Q: What does r²SCAN give for Ca2ZnAsP [Cmc21]?
A: The E_hull is 0.0 meV per atom, the cohesive energy per atom is 3.54 eV atom⁻¹ and the volumetric mass density is 3.65 g/cc.

Task: estimate the G0W0@r²SCAN result for tetragonal LiPtPb4 [No. 140].
Answer: inelastic lifetime τ of 2 eV electrons in the G0W0 approximation 9.76 fs, hot-electron inelastic mean free path at 2 eV calculated with G0W0 6.0 nm, hot-electron inelastic mean free path at 5 eV calculated with G0W0 1.7 nm, G0W0 quasiparticle lifetime of holes 2 eV below the Fermi level 10.3 fs and inelastic scattering length of holes at 2 eV in the G0W0 approximation 4.0 nm

Task: estimate the PBEsol result for Ga4Al3N3Sb4 [R3m].
Answer: heat of formation 0.06 eV atom⁻¹

Task: estimate the r²SCAN result for trigonal LaSc3Cu8 [No. 156].
Answer: D(EF) 0.66 per eV per atom

Q: What does r²SCAN+rVV10 and r²SCAN give for monoclinic BiS2 [No. 12]?
A: The Fröhlich polaron constant α of conduction electrons is 0.996, the electron polaron binding energy is 25 meV, the polaron-renormalized electron effective mass is 0.54 mₑ, the hole Fröhlich coupling constant is 0.931, the stabilisation energy of the hole polaron is 23 meV and the polaron-renormalised hole mass is 0.41 mₑ.

Task: estimate the r²SCAN result for tetragonal SrRuIrB2 [No. 119].
Answer: mean atoms-in-molecules (AIM) basin volume for Sr 19.2 Å3, mean atoms-in-molecules (AIM) basin volume for Ru 19.0 Å3, mean atoms-in-molecules (AIM) basin volume for Ir 21.6 Å3 and mean atoms-in-molecules (AIM) basin volume for B 11.9 Å3

Task: estimate the r²SCAN result for monoclinic K2TiOS2 [No. 15].
Answer: Vzz at the S nucleus -2.88 ×10²¹ V/m², S-site field-gradient asymmetry parameter 0.71, S NQCC (absolute value) 4.84 MHz and highest NQR transition frequency for S 2.61 MHz

Q: What does r²SCAN+SOC give for the (100) surface plane of tetragonal CaMgSb [No. 139] (8.8 Å film) (remark: doubtful: it includes the strain energy of another functional's geometry)?
A: The surface formation energy is 0.84 J/m2.

Task: estimate the RPA@r²SCAN result for orthorhombic TiV4Pt3 [No. 65].
Answer: heat of formation -0.49 eV atom⁻¹

Task: estimate the r²SCAN+rVV10 result for melt-quenched amorphous 65Ta2O5-35Ga2O3 (mol%) (remark: a learned potential made the glass).
Answer: specific heat capacity in the harmonic approximation at 500 K 0.391 J/(g K) and specific heat capacity in the harmonic approximation at 600 K 0.405 J/(g K)

Task: estimate the r²SCAN result for orthorhombic EuRuB4 [No. 55].
Answer: Vzz at the Ru nucleus 3.70 ×10²¹ V/m², Ru-site field-gradient asymmetry parameter 0.23, Ru NQCC (absolute value) 41.1 MHz and highest NQR transition frequency for Ru 12.2 MHz

Task: estimate the r²SCAN+rVV10 result for AcH2(110) grown on InP(110) (remark: this method failed a lab check: work of separation).
Answer: work of separation per unit area 1.92 J/m2

Q: What does r²SCAN give for orthorhombic SrCaZnSi3 [No. 69]?
A: The calculated E_gap is 0.00 eV.

Q: What does r²SCAN+DMFT at 600 K with no U on the anions, paramagnetic, from the conductivity under 0.5 eV give for orthorhombic Li4Ti2O5 [No. 65]?
A: The plasma energy from the DMFT conductivity integrated up to 0.5 eV is 3.13 eV.

Task: estimate the r²SCAN result for monoclinic BiCdS2Br [No. 12].
Answer: atomic volume 25.4 Å^3/atom
When it is measured, the volume is 24.94 Å³/atom (293 K, diffraction).

Q: What does r²SCAN give for rhombohedral FeCo [No. 166]?
A: The atomic volume is 11.6 Å^3/atom.
Measurements on FeCo (Pm-3m) find a volume of 11.66 Å³/atom (diffraction).